Crystal & Space group & Case & Theory & Remark & Result & measured \\
\hline
SrMg2GaGe & I4mm & - & r²SCAN & - & density of states at the Fermi level 0.26 per eV per atom & - \\
Ge3Si5 & R3m & +1.6% uniaxial strain along [0001] & GGA-PBEsol & - & theoretical minimum direct energy gap 0.761 eV & - \\
K3Mn2GeCl9 & P-3m1 & - & r²SCAN+U+rVV10 shifted to the HSE06 gap & - & refractive index extrapolated to infinite wavelength 1.85; high-frequency relative permittivity 3.42; optical constant n at 589 nm 1.90; birefringence Δn at long wavelengths 0.000; optical anisotropy Δn (589 nm) 0.003; Abbe number Vd 21 & - \\
non-crystalline Si18B15N17H50 (ρ = 2.153 g/cm³) & - & - & r²SCAN with HSE06's shift & a learned potential made the glass; this method failed a lab check: refractive index & index of refraction (n) for 633 nm light 2.226 & - \\
Ca8Ir2Cu & Cm & - & r²SCAN & - & worst-axis ρ0λ 49.5 ×10⁻¹⁶ Ω m² & - \\
TlLaS2(0001) slab & R-3m & - & r²SCAN+rVV10 & - & surface IP 4.84 eV & - \\
SrBiO3 & R-3c & - & r²SCAN + SOC & The undoped crystal's own electrons and holes change the coefficient by 10 μV/K or more up to 10²¹ per cm³ at 300 K, up to 10²¹ at 600 K and up to 10²¹ at 900 K, and the second set's often at heavier doping and lower temperature too. Those values hang on the overlap, and on giving electrons and holes the same relaxation time. r2SCAN can close a real gap. HSE06 gives these bands no gap & intrinsic carrier concentration at 300 K 9.3e+20 cm⁻³; intrinsic carrier concentration at 600 K 9.9e+20 cm⁻³; intrinsic carrier concentration at 900 K 1.1e+21 cm⁻³ & - \\
BaSnF6 & R-3m & -1% uniaxial strain along [11-20] & SevenNet-0 (machine-learned potential) & - & total energy per atom referenced to zero strain 0.247 meV atom⁻¹; axial stress under uniaxial loading (tensile positive) -0.502 GPa & - \\
Sn3Te4 & R-3m & - & rev-vdW-DF2 & - & mass per unit volume 6.39 g/cc; formation energy with respect to competing phases 26 meV atom⁻¹; DOS at the Fermi level 0.56 per eV per atom & - \\
PbCdSe2 & R3m & - & MACE-MPA-0 (machine-learned potential) & - & volume per atom 34.9 Å3/atom & - \\
MgCo2O4 & P2/m & - & r²SCAN & - & shear modulus 111 GPa; Young's modulus 275 GPa & - \\
GeI2 & R-3m & - & MGGAC & - & theoretical minimum direct energy gap 2.697 eV & GeI2 (P-3m1): band gap 2.59 eV (optical measurement) \\
TiSnWO7 & P21/c & - & r²SCAN+rVV10 & - & magnetization M 0.00 μ_B/atom & - \\
TiRuSi & Pnma & - & r²SCAN & - & rms displacement u_rms of Si along [100] at T = 298 K 0.072 Å; u_rms(Si) along b at 298 K 0.063 Å; root-mean-square displacement of silicon along the c axis at 298 K 0.076 Å & - \\
Ta2AlC(0001)/indium sulfide (001) & - & - & r²SCAN+rVV10 with HSE06 band edges & this method failed a lab check: a barrier's change between two metals on one substrate & n-type Schottky barrier 0.16 eV; p-type Schottky barrier 1.77 eV & - \\
NiPd3O6 & Pmc21 & - & r²SCAN+U & - & bulk modulus K 167 GPa & - \\
LiBa2OsO6 & Fm-3m & - & r²SCAN & - & volume per atom 13.3 Å3/atom & volume 13.31 Å³/atom (diffraction) \\
RbV2Br6 & C2/m & - & r²SCAN+U+rVV10 & - & μ_V 2.26 Bohr magnetons & - \\
K3PaNp2O9 & P-3m1 & - & r²SCAN & - & E_f -3.10 eV/atom & - \\
BaCoGe2 & Cmcm & - & r²SCAN & - & average Bader volume of Ba 25.4 Å³; average Bader volume of Co 16.1 Å³; average Bader volume of Ge 24.1 Å³ & - \\
Mg6Pd16Si7 & Fm-3m & - & r²SCAN & - & R(450 nm) 48 %; R(550 nm) 61 %; R(633 nm) 65 %; R(650 nm) 66 % & - \\
Ni5SiP & P4/mmm & - & r²SCAN & - & unscreened intraband plasma energy 3.74 eV; energy of the lowest-lying plasmon 20.99 eV; plasmonic FOM (−Re ε/Im ε) at 633 nm 0.31; total solar absorptance of an opaque surface 39 %; luminous transmittance of a 10 nm thick film 24 %; width of the energy range where the principal components of Re ε differ in sign 0.00 eV & - \\
YCu2AlGe & I4mm & - & r²SCAN & - & Y 4d PDOS at EF (states/eV/Y atom) 0.55; Cu 3d PDOS at EF (states/eV/Cu atom) 0.093; Al 3p PDOS at EF (states/eV/Al atom) 0.33; Ge 4s PDOS at EF (states/eV/Ge atom) 0.029; Ge 4p PDOS at EF (states/eV/Ge atom) 0.22 & - \\
Mg2TiAu3 & P4/mmm & - & r²SCAN & - & maximum sphere-projected spin moment 0.80 Bohr magnetons & - \\